Calculated properties

hexagonal HfNi3Ga2 (P6_3/mmc) was studied in r2SCAN, where its electrons per atom (filled shells, Hf 5d) equals 3.0, its band centre from the Fermi level (filled shells, Hf 5d) equals -2.86 eV, its electrons per atom (filled shells, Ni 3d) equals 8.8, its band centre from the Fermi level (filled shells, Ni 3d) equals -2.30 eV, its electrons per atom (filled shells, Ga 4s) equals 1.2 and its band centre from the Fermi level (filled shells, Ga 4s) equals -7.41 eV.

Within r²SCAN with HSE06 band edges, a vanadium atom occupying a Sn lattice site in tetragonal Ag2MgSnS4 (P-42m) (in the growth that favours it most) is found to have a formation energy with Fermi level in mid gap of 0.66 eV.

Within r²SCAN+rVV10, FePt (001)/orthorhombic BaTiO3 (100) is found to have a shortest distance across of 1.90 Å and an interface dipole of -0.49 eV.

Within r²SCAN+DMFT at 600 K with a fixed double counting, paramagnetic, Fe5Co24 (I-43m) is found to have a paramagnet's gap by DMFT of 0.0 eV, a largest instantaneous local moment along one axis by DMFT of 2.75 μB and a paramagnet's largest lasting local moment along one axis by DMFT of 2.49 μB.

Within r²SCAN+rVV10, the (10-13) facet of hexagonal Laves phase YOs2 is found to have a surface energy of 2.57 J/m2.

Within HSE06, cubic CuBC4N4 (P-43m) (-4.5% uniaxial strain along [001]) is found to have a lowest optical phonon at the zone centre (negative if imaginary) of 85.82 cm⁻¹.

orthorhombic BaGa2Te2S2 (Cccm) was studied in r²SCAN+rVV10 shifted to the HSE06 gap, where its refractive index at 589 nm (along a) equals 2.78, its refractive index at 589 nm (along b) equals 2.34 and its refractive index at 589 nm (along c) equals 2.84.

tetragonal YMg30CrO32 (P4/mmm) was studied in r²SCAN+U, where its field gradient Vzz (Y) equals 1.97 ×10²¹ V/m², its field gradient's asymmetry (Y) equals 0.00, its field gradient Vzz (Cr) equals -0.33 ×10²¹ V/m², its field gradient's asymmetry (Cr) equals 0.00, its quadrupole coupling size (Cr) equals 1.21 MHz and its highest NQR line (Cr) equals 0.604 MHz.

Within r2SCAN, rhombohedral CaPd2Sb (R-3m) is found to have a mean Bader charge (Ca) of 1.45 e, a mean Bader charge (Pd) of -0.66 e and a mean Bader charge (Sb) of -0.13 e.

AuSn4 (001)/In4Sn3O12 (001) was studied in r²SCAN+rVV10 (remark: this method failed a lab check: work of separation), where its work of separation equals 1.39 J/m².

orthorhombic Sr3BiAs (Pmmn) was studied in r²SCAN+rVV10 shifted to the HSE06 gap, where its calculated onset above band gap equals 0.16 eV, its onset of direct absorption at 10 per μm equals 1.91 eV, its direct absorption at 589 nm equals 20 per μm and its efficiency of an ideal solar cell 0.5 μm thick by direct absorption equals 27.9 %.

Within r2SCAN, RbCsCd2As2 (P-3m1) (on the lattice of RbCsZn2As2) is found to have a calculated smallest direct gap of 0.394 eV.

Within r²SCAN and HSE06, triclinic Gd2Cu(SO4)2(TeO3)2 (P-1) is found to have a strongest infrared line of 1187 cm-1, a strongest infrared line's intensity of 2395 km/mol, a total infrared intensity of 14897 km/mol and a highest polar longitudinal frequency of 1249 cm-1.

monoclinic Mg2Zn3Ti5O15 (Cc) was studied in r²SCAN+U, where its density equals 4.69 g/cm³ and its energy above competing phases equals 31 meV/atom.

orthorhombic WPd2Pt3 (Cmmm) was studied in r2SCAN, where its plasma frequency equals 4.06 eV, its rms Fermi velocity equals 4.13 ×10⁵ m/s, its resistivity times mean free path equals 13.6 ×10⁻¹⁶ Ω m², its lowest plasma frequency equals 3.57 eV, its highest plasma frequency equals 4.34 eV and its resistivity times mean free path along best axis equals 12.3 ×10⁻¹⁶ Ω m².

orthorhombic Sr(VO)2(PO4)2 (Fdd2) was studied in r²SCAN+U, where its site moments (V) equals 0.75 μB. Experiment gives it an ordered moment of 0.9 μB (powder, for V, 1.8 K, saturation magnetization per V).

Within r2SCAN, tetragonal LaRhPtAs2 (P4/nmm) is found to have a volume of 19.3 Å³/atom.

tetragonal La8Rh5Ag (I-4) was studied in r2SCAN, where its volume equals 26.7 Å³/atom.

monoclinic Ca5N2Se2 (C2/m) was studied in r2SCAN, where its rms displacement along one axis at 0 K (Ca) equals 0.053 Å, its rms displacement along one axis at 0 K (N) equals 0.064 Å and its rms displacement along one axis at 0 K (Se) equals 0.044 Å.

cuprite Cu2O (+3% biaxial strain in the (111) plane) was studied in PBEsol, where its lowest optical phonon at the zone centre (negative if imaginary) equals 54.64 cm⁻¹.

The (0 0 1) facet of orthorhombic Sc2Mo3Si4 (Pnma) (Sc2Mo2 termination above Si) was studied in r2SCAN, where its outer atoms move out from slab middle (Mo) equals -0.23 Å and its outer atoms move out from slab middle (Sc) equals -0.07 Å.

Within optB88-vdW, rhombohedral Pb7SSe4Te2 (R-3m) (remark: doubtful: it includes the strain energy of another functional's geometry) is found to have a formation energy of -0.63 eV/atom.

orthorhombic Sc2Pt4GaGe (Amm2) was studied in r2SCAN, where its electrons per atom (filled shells, Ga 4p) equals 2.4, its band centre from the Fermi level (filled shells, Ga 4p) equals -3.88 eV, its electrons per atom (filled shells, Ge 4s) equals 1.5, its band centre from the Fermi level (filled shells, Ge 4s) equals -9.51 eV, its electrons per atom (filled shells, Ge 4p) equals 2.9 and its band centre from the Fermi level (filled shells, Ge 4p) equals -4.42 eV.

monoclinic Sc8Hf2Zr (C2/m) was studied in r2SCAN, where its electrons per atom (filled shells, Sc 3d) equals 1.8, its band centre from the Fermi level (filled shells, Sc 3d) equals -0.96 eV, its electrons per atom (filled shells, Hf 5d) equals 3.2, its band centre from the Fermi level (filled shells, Hf 5d) equals -1.12 eV, its electrons per atom (filled shells, Zr 4d) equals 3.3 and its band centre from the Fermi level (filled shells, Zr 4d) equals -1.17 eV.